Task: estimate the HSE06 hybrid DFT result for an oxygen divacancy (VO–VO) in sapphire (alumina) (remark: v_O–v_O(-4) may not be converged; the host may rearrange around v_O–v_O(-4)).
Answer: binding energy E_b (positive if bound) for Fermi energy at the conduction band edge 1.12 eV

Q: What does r2SCAN meta-GGA give for Ba2Zn2ClF7 (#11)?
A: The Pugh ratio (K/G) is 2.28, the longitudinal wave velocity is 4.54 km/s, the shear-wave speed c_s is 2.39 km/s, the average sound velocity is 2.67 km/s, the Debye temp. is 317 K and the minimum lattice contribution to the thermal conductivity is 0.82 W/mK.

Q: What does r2SCAN meta-GGA give for NaLa2(CO3)3F (P-6m2)?
A: The highest longitudinal piezoelectric constant e is 0.56 C/m2, the longitudinal d_max is 6.1 pC/N, the largest shear piezoelectric modulus d is 12.2 pC/N, the magnitude of the hydrostatic piezoelectric coefficient d_h is 0.0 pC/N, the largest longitudinal open-circuit electric field per unit uniaxial stress is 58.1 mV m/N and the highest electromechanical coupling constant K² (thickness mode) is 1.7 %.

Task: estimate the DFT (PBEsol) result for NaCu2VS4 (#111) (+1.2% uniaxial deformation along [110]).
Answer: CBM effective mass 2.72 mₑ

Task: estimate the r2SCAN meta-GGA result for Cs2RhAgH6 (#164).
Answer: VB1–VB2 splitting 0.01 eV

Task: estimate the r2SCAN+rVV10 result for ZnSiP (Cm) (at 300 K).
Answer: frequency ω at which the normalized cumulative κ_L of 100 nm grains reaches 50% 124 1/cm and frequency ω at which the normalized cumulative κ_L of 100 nm grains reaches 90% 227 1/cm

Q: What does r2SCAN + spin-orbit coupling give for HgCdSe2 (#31) (remark: The undoped crystal's own electrons and holes change the coefficient by 10 μV/K or more up to 10¹⁸ per cm³ at 300 K, up to 10¹⁹ at 600 K and up to 10²⁰ at 900 K, and the second set's often at heavier doping and lower temperature too. Those values, of which some even have their sign reversed, hang on the gap, and on giving electrons and holes the same relaxation time. r2SCAN usually makes a gap too narrow. HSE06 gives these bands a gap of 0.56 eV)?
A: The c-axis electrical conductivity per relaxation time σ/τ of the undoped material at 300 K is 0.093 ×10¹⁸ per Ω m s, the c-axis electrical conductivity per relaxation time σ/τ of the undoped material at 600 K is 0.62 ×10¹⁸ per Ω m s and the c-axis electrical conductivity per relaxation time σ/τ of the undoped material at 900 K is 1.5 ×10¹⁸ per Ω m s.

Task: estimate the r2SCAN meta-GGA result for SrAu2Ga3 (C2/m).
Answer: interband imaginary permittivity ε″ at 0.5 eV 77, interband imaginary permittivity ε″ at 0.75 eV 63, interband imaginary permittivity ε″ at 1 eV 44, interband imaginary permittivity ε″ at 1.25 eV 34, interband imaginary permittivity ε″ at 1.5 eV 25 and interband imaginary permittivity ε″ at 2 eV 16

Task: estimate the DFT (PBEsol) result for AlB4As5 (#44).
Answer: average volume per atom 15.3 Å^3/atom

As measured, Cs2NaFeCl6 (Fm-3m) has a band gap of 2.48 eV (cubic ordered double perovskite, single crystal, 90 K, optical absorption).
Task: estimate the HSE06 hybrid DFT result for double perovskite cesium sodium iron chloride (#225).
Answer: calculated VBM–CBM gap 3.11 eV

Task: estimate the r2SCAN meta-GGA result for Ti2In2C (#166).
Answer: L* 79, a* coordinate in CIELAB color space 1, CIELAB yellow-blue coordinate b* 0.00 and chroma C* 1

Task: estimate the r2SCAN meta-GGA result for SrAcTcN4 (#11).
Answer: enthalpy of formation -0.92 eV/atom

Q: What does r2SCAN meta-GGA give for HfPd6Zn (#123) (ε_biax = +0.75% in the (001) plane)?
A: The average DOS within approximately ±0.2 eV of the Fermi level is 0.729 states/eV per atom, the ΔE vs. the undeformed cell is 0.600 meV/atom and the average in-plane stress (tensile positive) is 0.937 GPa.

Task: estimate the HSE06 hybrid DFT result for NbCuZn2 (Cmmm).
Answer: calculated VBM–CBM gap 0.00 eV

Task: estimate the r2SCAN and r2SCAN+rVV10 result for C12H6N2O4Pb (#31) (remark: signs depend on the cell's orientation).
Answer: EO coefficient r33 -7.93 pm/V, EO coefficient r23 5.09 pm/V, EO coefficient r42 2.46 pm/V, EO coefficient r13 1.81 pm/V and EO coefficient r51 1.52 pm/V

Task: estimate the r2SCAN meta-GGA result for LiCe4Ge4 (#62).
Answer: DOS at E_F 0.40 per eV per atom